(111)-oriented La3Si6N11 surface (P4bm), terminated by a half-occupied layer of N over La, from the bulk band edges by r²SCAN => surface electron affinity 2.19 eV
ordered Sr0.5Ca0.5S (P4/nmm) by r²SCAN+rVV10 => rms displacement along one axis at 0 K (Sr) 0.041 Å, rms displacement along one axis at 0 K (Ca) 0.052 Å, rms displacement along one axis at 0 K (S) 0.053 Å
BaCuSeF (P4/nmm) by r²SCAN => energy of formation -2.25 eV per atom
Zr4CoBi2 (I4/mcm) by r²SCAN => wavelength (dip in reflectance) 390 nm, reflectance (dip in reflectance) 42 %
tetragonal lanthanum dicarbide (I4/mmm) by r²SCAN, Reuss's bound at 300 K => Reuss bulk modulus at 300 K by r2SCAN 88.6 GPa [experiment: bulk modulus = 76.3 GPa (tetragonal CaC2-type, 300 K, synchrotron powder XRD in diamond anvil cell)]
Cs3Rb2InBr6 (C2/m) by r²SCAN+rVV10 => energy of formation -1.77 eV per atom
C10H8N4O2 (P-1) by r²SCAN+SOC => valence spin splitting 0.00 meV, valence spin splitting coefficient α 0.00 eV Å, conduction spin splitting 0.00 meV, conduction spin splitting coefficient α 0.00 eV Å
SrPt2Sb2 (P2_1/m) by r²SCAN => states at Fermi level with spin-orbit coupling 0.46 per eV per atom
RbNpO2(NO3)3 (R-3c) by r²SCAN+U => electrons per atom (filled shells, N 2p) 1.8, band centre from the valence band top (filled shells, N 2p) -7.75 eV, electrons per atom (filled shells, O 2p) 4.4, band centre from the valence band top (filled shells, O 2p) -3.04 eV
LaMnGe (P4/nmm), neutral Mn vacancy, 24-atom cell by PBEsol => density of states within about 0.4 eV of the Fermi level 0.940 states/eV per atom, spin polarisation near the Fermi level -28.02 %, net spin moment of the cell 12.99 μB, largest spin moment on one atom 2.367 μB
Sr4GeSeI2 (P2/m) by r²SCAN (remark: without LO-TO splitting) => top optical phonon 172 cm⁻¹
Y2Co2In (Cmmm) by r²SCAN => bulk modulus 75 GPa
RbCu2VS4 (Ama2), vanadium-on-copper antisite, 4b site (0.25, 0.4, 0.25) by r²SCAN with HSE06 band edges (remark: further charges may be stable) => unpaired electrons (charge +2) 2, unpaired electrons (charge -1) 1
NaTl5Ag4S10 (I-4), neutral vacant silver site (VAg), μ_Ag at the Ag-rich limit by r²SCAN+rVV10 => defect formation energy 1.20 eV
LiU3O8 (Amm2) by HSE06 => calculated least direct gap 3.48 eV
aluminum selenide (Cc) by r²SCAN => refractive indices for light polarised (at θ = 71° from z and φ = 0° from x) 2.284, refractive indices for light polarised (along b) 2.309, refractive indices for light polarised (at θ = 19° from z and φ = 180° from x) 2.340
1L-hafnium disulfide/1L-bismuth tellurochloride by r²SCAN+rVV10 => binding energy 10.66 meV/Å², spacing 3.297 Å, interface dipole 0.035 eV
Ni3Pt2Cu2 (C2/m) by r²SCAN => bulk modulus 200 GPa
BaZrF6 (Cmme), holes by r²SCAN+SOC => highest power factor over relaxation time (300 K) 14 ×10¹⁰ W/(m K² s), highest power factor over relaxation time (600 K) 20 ×10¹⁰ W/(m K² s), highest power factor over relaxation time (900 K) 20 ×10¹⁰ W/(m K² s)
Y4Pt3Cu (Pmm2) by r²SCAN => field gradient Vzz (Cu) -4.18 ×10²¹ V/m², field gradient's asymmetry (Cu) 0.75, quadrupole coupling size (Cu) 22.2 MHz, highest NQR line (Cu) 12.1 MHz
ordered CsCuS0.5Se0.5 (Amm2) by HSE06 => lattice constant a 5.229 Å, lattice constant b 5.437 Å, lattice constant c 15.26 Å, density 3.858 g/cm³, mean distance to the nearest neighbour 2.654 Å, mean distance from Cs to its 9 nearest neighbours 3.761 Å
ZnAl2B6 (P6_3/mmc) by TM => volume 8.5 Å³ per atom
CrSb(SeO3)4 (P21/c) by r²SCAN+U => elastic constant (C11) 69.1 GPa, elastic constant (C12) 35.1 GPa, elastic constant (C13) 35.1 GPa, elastic constant (C22) 69.9 GPa, elastic constant (C23) 35.4 GPa, elastic constant (C33) 68.4 GPa
BaLa2O4 (Fd-3m), evaluated at temperature T = 600 K by r²SCAN => frequency below which heat is carried (50%) 38 cm-1, frequency below which heat is carried (90%) 109 cm-1